When F4 Gd1 Rb1 [No. 123] is calculated with r²SCAN, the centre of the filled Rb p states is -7.11 eV and the height of the F p band's lower edge above the Rb p band's upper edge is 3.88 eV. When fluorite-type barium chloride (under 6 GPa) is calculated with PBEsol (remark: without LO-TO splitting), the highest zone-center phonon frequency is 207 cm⁻¹. When Be1 Br1 I1 [No. 25] is calculated with HSE06, the calculated least direct gap is 3.84 eV. When Cd1 Te2 Zn1 [No. 156] is calculated with PBEsol (remark: without LO-TO splitting), the highest zone-center phonon frequency is 176 cm⁻¹. When magnesium tetraphosphide (MgP₄) [No. 14] is calculated with r²SCAN, the calculated least direct gap is 0.91 eV. When B1 scandium arsenide is calculated with r²SCAN, the net magnetic moment is 0.00 μB per atom. When As1 I4 In1 Mg2 [No. 156] is calculated with optB86b-vdW, the volume is 32.5 Å³ per atom. We ran PBEsol on Cu2 Si2 Sr1 [No. 139] and found that its volume is 16.9 Å³ per atom. Experimentally, it has a volume of 17.64 Å³/atom (diffraction). We ran r²SCAN on Cu1 Sc1 Si1 [No. 189] and found that its resistivity at 300 K of a square wire 8 nm wide in r2SCAN is 36.6 μΩ cm. We ran HSE06 on Au1 Cs1 Na2 S2 [No. 15] and found that its volume is 27.5 Å³ per atom. We ran r²SCAN on BaRh5Ge2Sb [Cmcm] and found that its calculated band gap is 0.00 eV. When Ge1 O4 Si1 [No. 65] is calculated with GW (G0W0 from PBE), the calculated smallest direct gap is 4.690 eV.